{"formula": "Bi3 Cu2 O14 Sb3", "sg": "C2/m, monoclinic", "xc": "r2SCAN+U", "formation energy [eV per atom]": -1.42}
{"formula": "Mo1 Ta1 W4", "sg": "Cmm2, orthorhombic", "xc": "PBEsol+SOC", "remark": "doubtful: it includes the strain energy of another functional's geometry", "formation energy [eV per atom]": -0.03}
{"formula": "Bi1 Cs1 Nb2 O7", "sg": "Pmc2₁, orthorhombic", "xc": "DFT (r2SCAN)", "formation energy [eV per atom]": -2.50}
{"formula": "Ag1 Au4 Mg2 Zn1", "sg": "P4/mmm, tetragonal", "xc": "DFT (r2SCAN)", "formation energy [eV per atom]": -0.39}
{"formula": "TaNiAs2", "sg": "Pnma", "xc": "DFT (r2SCAN)", "formation energy [eV per atom]": -0.46}
{"formula": "KO2", "sg": "Immm", "xc": "HSE06+D3", "formation energy [eV per atom]": -0.92, "experiment": "KO2 (I4/mmm): formation enthalpy -284.93 kJ/mol, or -0.98437 eV/atom (298 K)"}
{"formula": "Ca2 Ga1 N1 Pt1", "sg": "P4/mmm, tetragonal", "xc": "vdW-DF-cx", "formation energy [eV per atom]": -0.72}
{"formula": "Al2 F6 Mo1 Na1", "sg": "Fm3̄m, cubic", "xc": "hybrid DFT (HSE06)", "formation energy [eV per atom]": -2.00}
{"formula": "rock-salt BaS", "sg": "Fm-3m", "xc": "SCAN", "formation energy [eV per atom]": -2.44, "experiment": "formation enthalpy -460 kJ/mol, or -2.384 eV/atom (298 K)"}
{"formula": "L12 ScRh₃", "xc": "DFT (PBEsol)", "formation energy [eV per atom]": -0.61, "experiment": "formation enthalpy -206.8 kJ/mol (powder, direct synthesis calorimetry)"}
{"formula": "Ba2 F10 Mg3", "sg": "C2/m, monoclinic", "xc": "DFT (r2SCAN)", "formation energy [eV per atom]": -3.99}
{"formula": "La1 N4 P1 Zn2", "sg": "I4̄2m, tetragonal", "xc": "rev-vdW-DF2", "formation energy [eV per atom]": -0.81}